Simulation summary

formula & symmetry & case & method & remark & result & observed \\
\hline
AgPtPd$_2$ & No. 166 & - & r2SCAN & - & resistivity–mean free path product along the worst axis 13.5 ×10⁻¹⁶ Ω m²; charge-current spin polarization P$_j$ 9 % & - \\
PMCA SnZnCu$_2$S$_4$ & - & -1.2% isotropic strain within the (001) plane & HSE06 & - & calculated smallest valence-to-conduction band gap at the same k-point 1.199 eV; strain energy E$_s$ 1.651 meV atom⁻¹; average in-plane stress (tensile positive) -1.097 GPa & - \\
Al$_5$Ta & No. 182 & - & r2SCAN & - & wavelength at the reflectance minimum 600 nm; reflectivity at the dip 54 % & - \\
Ag4Br3Cl & Pmmn & - & r2SCAN+rVV10 & - & mean atomic volume 27 A^3/atom & - \\
IrSn2 & Fm-3m & (110) surface, ending in IrSn2 over IrSn2 & r2SCAN & - & vertical relaxation of surface iridium (negative towards the centre of the slab) -0.13 angstrom; vertical relaxation of surface tin (negative towards the centre of the slab) 0.02 angstrom & - \\
ordered K$_{0.5}$Li$_{2.5}$Bi & No. 156 & - & PET-OMat-S+D3(BJ) (machine-learned potential) & - & bulk modulus 20 GPa & - \\
Sr3Y2MoO9 & P-3m1 & on the lattice of Ba3Y2MoO9 & PBEsol & - & m$_e$* 0.80 m_0 & - \\
BaRh$_2$P$_4$O$_{14}$(001) slab & No. 2 & O-terminated, with O beneath, from the bulk band edges & HSE06 & - & surface EA 5.5 eV & - \\
Sn$_3$Pd$_{12}$Mn & No. 123 & - & r2SCAN & - & V$_{zz}$(Mn) 0.00 ×10²¹ V/m² & - \\
BiCa$_4$NTe & No. 63 & holes & r2SCAN + spin-orbit coupling & The undoped crystal's own electrons and holes change the coefficient by 10 μV/K or more up to 10¹⁸ per cm³ at 900 K, and the second set's often at heavier doping and lower temperature too. Those values hang on the gap, and on giving electrons and holes the same relaxation time. r2SCAN usually makes a gap too narrow. HSE06 gives these bands a gap of 0.87 eV & largest ratio of power factor to scattering time at 300 K with a thermopower of at least 100 μV/K in magnitude 2.4 ×10¹⁰ W/(m K² s) & - \\
ZrSeSBr2 & #2 & - & r2SCAN+rVV10 & - & effective mass of electrons in the layer plane 4.8 m_0; electron density-of-states effective mass 4.9 m_0; 300 K effective density of conduction-band states N$_C$ 2.8e+20 cm^-3; energy distance from the lowest conduction band to the next 0.64 eV; m$_h$* 1.6 m_0; in-plane hole effective mass 2.2 m_0 & - \\
ordered Na$_{0.5}$Li$_{0.5}$TiHF$_6$ & No. 1 & - & r2SCAN & - & magnetization M 0.0 μB/atom & - \\
Ti$_2$CsCl$_7$(001) slab & No. 11 & terminated by Cs (out of CsCl$_3$), with 3 Cl (out of CsCl$_3$) and Ti$_2$Cl beneath & r2SCAN+U+rVV10 & - & local moment on the titanium atoms nearest the surface 0.79 Bohr magnetons & - \\
NbTiBaRbO$_6$ & No. 160 & - & r2SCAN & - & mean atomic volume 13 A^3/atom & - \\
BaCdAsF & P4/nmm & -1.5% uniaxial strain along [001] & PBEsol & - & unit cell dimension a 4.405 angstrom; unit-cell parameter c 9.311 angstrom; ρ 6.319 g/cm³; average nearest-neighbor distance 2.703 angstrom; shortest Ba–neighbor distance in the first coordination shell 2.635 angstrom; maximum first-shell bond length around barium 2.635 angstrom & unstrained BaCdAsF (P4/nmm): a = 4.401 Å (powder) \\
kawazulite (Bi$_2$Te$_2$Se) & - & T = 300 K & r2SCAN+rVV10 & - & median phonon mean free path for heat conduction 40 nm; median velocity of the phonons responsible for heat conduction 1.3 km/s; median τ of heat-carrying phonons 27 ps & - \\